DFT results

MgZn₂SSe₂ [I-4m2, tetragonal] / PBEsol / lattice constant a 3.973 Å / cell parameter along the c axis 17.06 Å / mass density 4.255 g cm⁻³ / mean nearest-neighbour distance 2.414 Å
Si₂N₂O (disilicon dinitride oxide) [Cmc2₁, orthorhombic], at 12 GPa / PBEsol / lattice constant a 8.647 Å / unit cell dimension b 5.237 Å / cell parameter along the c axis 4.718 Å / mass density 3.115 g cm⁻³ / mean nearest-neighbour distance 1.656 Å / shortest O nearest-neighbour distance 1.624 Å; vs experimental value: Si2N2O (Cmc21): a = 8.891, b = 5.478, c = 4.83 Å (diffraction, on the paper's own axes); Si2N2O (orthorhombic, Cmc21) at ambient pressure: density 2.81 g/cm³ (theoretical (full) density)
η-TiNi₃ / PBEsol / lattice constant a 5.030 Å / cell parameter along the c axis 8.209 Å / mass density 8.270 g cm⁻³ / mean nearest-neighbour distance 2.480 Å / minimum interatomic distance 2.436 Å; vs experimental value: a = 5.093, c = 8.276 Å (η, D0_24)
In₂B₃N₅ [Fmm2, orthorhombic], at 0.5 GPa / rev-vdW-DF2 / lattice constant a 6.233 Å / unit cell dimension b 14.25 Å / cell parameter along the c axis 5.135 Å / mass density 4.838 g cm⁻³ / mean nearest-neighbour distance 1.574 Å / shortest In nearest-neighbour distance 1.979 Å
bcc niobium / PBEsol / lattice constant a 3.274 Å / mass density 8.791 g cm⁻³ / mean nearest-neighbour distance 2.836 Å / shortest Nb nearest-neighbour distance 2.836 Å / longest Nb–neighbour distance in the first coordination sphere 2.836 Å; vs experimental value: a = 3.3 Å (bcc, 273 K), density 8.57 g/cm³ (at STP)
rock-salt HfN [Fm-3m] / PBEsol / lattice constant a 4.501 Å / mass density 14.02 g cm⁻³ / mean nearest-neighbour distance 2.251 Å / Hf–neighbour distance averaged over the 6 closest atoms 2.251 Å; vs experimental value: a = 4.525 Å (rock-salt), density 14 g/cm³
Sr2SeSO2 [R3m] / PBEsol / lattice constant a 4.249 Å / cell parameter along the c axis 24.47 Å / mass density 4.144 g cm⁻³ / mean nearest-neighbour distance 2.018 Å
PtCu [Pmmn] / PBEsol / lattice constant a 2.688 Å / unit cell dimension b 3.761 Å / cell parameter along the c axis 5.292 Å / mass density 16.06 g cm⁻³ / mean nearest-neighbour distance 2.558 Å; vs experimental value: PtCu (hongshiite, R-3m): density 15.75 g/cm³
ordered AlP₀.₅Sb₀.₅ [P-4m2, tetragonal], at 2 GPa / PBEsol / lattice constant a 4.069 Å / cell parameter along the c axis 5.768 Å / mass density 3.593 g cm⁻³ / mean nearest-neighbour distance 2.449 Å / shortest Al nearest-neighbour distance 2.400 Å / longest Al–neighbour distance in the first coordination sphere 2.595 Å
delafossite CuInO2 [R-3m] / PBE / lattice constant a 3.360 Å / cell parameter along the c axis 17.52 Å; vs experimental value: a = 3.292, c = 17.388 Å (diffraction)
NaAlSi [P4/nmm], -1% biaxial strain in the (001) plane / PBEsol / lattice constant a 4.065 Å / cell parameter along the c axis 7.343 Å / mass density 2.136 g cm⁻³ / mean nearest-neighbour distance 2.730 Å / shortest Na nearest-neighbour distance 3.087 Å / longest Na–neighbour distance in the first coordination sphere 3.505 Å; vs experimental value: unstrained NaAlSi (tetragonal anti-PbFCl type, P4/nmm): a = 4.125, c = 7.368 Å (single crystal, single-crystal X-ray diffraction)
white tin (tin) / PBEsol / lattice constant a 5.825 Å / cell parameter along the c axis 3.167 Å / mass density 7.337 g cm⁻³ / mean nearest-neighbour distance 3.018 Å / shortest Sn nearest-neighbour distance 3.018 Å / longest Sn–neighbour distance in the first coordination sphere 3.167 Å; vs experimental value: a = 5.82, c = 3.17 Å (white tin, 298 K), density 7.28 g/cm³ (white tin, 293 K)
RbN3 [P4/mmm], at 4 GPa / r2SCAN / lattice constant a 3.514 Å / cell parameter along the c axis 5.502 Å / mass density 3.117 g cm⁻³ / mean nearest-neighbour distance 1.619 Å / shortest Rb nearest-neighbour distance 2.940 Å / longest Rb–neighbour distance in the first coordination sphere 2.940 Å; vs experimental value: RbN3 (I4/mcm) at ambient pressure: density 2.79 g/cm³
PbCdSeTe [R3m, rhombohedral] / r2SCAN / lattice constant a 4.327 Å / cell parameter along the c axis 21.20 Å / mass density 7.623 g cm⁻³ / mean nearest-neighbour distance 2.985 Å / shortest Se nearest-neighbour distance 2.893 Å / longest Se–neighbour distance in the first coordination sphere 3.108 Å
ordered Sc₀.₅Al₀.₅N [R-3m, rhombohedral] / PBEsol / lattice constant a 3.033 Å / cell parameter along the c axis 14.70 Å / mass density 4.252 g cm⁻³ / mean nearest-neighbour distance 2.111 Å
ordered In₀.₅Ga₀.₅N [P-4m2, tetragonal], +1.2% uniaxial strain along [001] / PBEsol / lattice constant a 3.319 Å / cell parameter along the c axis 4.834 Å / mass density 6.626 g cm⁻³ / mean nearest-neighbour distance 2.015 Å / shortest Ga nearest-neighbour distance 1.974 Å / longest Ga–neighbour distance in the first coordination sphere 1.974 Å